Calculated properties

strontium chloride (SrCl2) (Pnnm, orthorhombic)
functional: PBEsol
calculated energy band gap: 5.27 eV
observed: SrCl2 (Fm-3m): band gap = 7.5 eV

V2Al (I4/mmm)
functional: r2SCAN
current spin polarization (I_maj − I_min)/(I_maj + I_min): 0.0 %
minimum plasma frequency over all directions: 1.53 eV
largest principal plasma frequency: 4.40 eV
ρλ product: 11.1 10⁻¹⁶ Ω m²
ρλ product along the best axis: 7.8 10⁻¹⁶ Ω m²
resistivity–mean free path product along the least favorable axis: 65.9 10⁻¹⁶ Ω m²

Ag2Ba2CoO2Se2 (I4/mmm, tetragonal)
functional: r2SCAN
mass density: 6.79 g/cm^3
cohesive energy Ec: 4.29 eV/atom

R8 Si (R-3)
functional: PBEsol
volume: 17.8 Å³ per atom
observed: Si (Fd-3m): volume = 20.02 Å³/atom (diffraction)

zinc-blende BAs
functional: revPBE
CBM effective mass: 0.30 m₀

Sc2AlSi3 (Amm2), wavelength: 633, thickness: 10
functional: PBEsol
⟨σ_abs⟩/V over the 700–1350 nm band for a small sphere in H₂O: 4.6 μm² per μm³
⟨ε2^inter⟩ (λ = 800–2500 nm): 38.2

WGeSi (Pm, monoclinic)
functional: PET-OMAD-S (machine-learned potential)
lowest optical phonon frequency at Γ (imaginary shown as negative): 124.7 1/cm

CsUO3Cl (P2_1/m, monoclinic)
functional: HSE06
calculated Eg^dir: 3.79 eV